Measured properties

ReSe2Cl12 (Fdd2, Z = 8, diffraction) | experimental | unit-cell volume 3141 Å³, or 26.17 Å³ per atom